First-principles data

| formula | space group | method | remark | magnetic moment [Bohr magnetons per atom] | experiment |
|---|---|---|---|---|---|
| BHMg | R-3m, #166 | DFT-r2SCAN | - | 0.00 | - |
| LaS6Sc3 | C2/m, #12 | DFT-r2SCAN | - | 0.00 | - |
| As3Ba2PRh4 | P4mm, #99 | DFT-r2SCAN | - | 0.00 | - |
| OsSb3Sc5 | P63/mcm, #193 | DFT-r2SCAN | - | 0.17 | - |
| Ca4Mn3O12Sn | P21/m, #11 | r²SCAN+U | the magnetic order is undecided | 0.30 | - |
| ErPd2Si2 | I4/mmm, #139 | DFT-r2SCAN | 4f moments left out | 0.00 | saturation moment per atom = 1.52 μB (single crystal, in a saturating field, along c, 1.8 K, vibrating-sample magnetometry at 120 kOe along the easy c axis) |
| CrIr2O6 | P42/mnm | r²SCAN+U | - | 0.00 | - |
| Zr2OsPt | Amm2 | DFT-r2SCAN | - | 0.00 | - |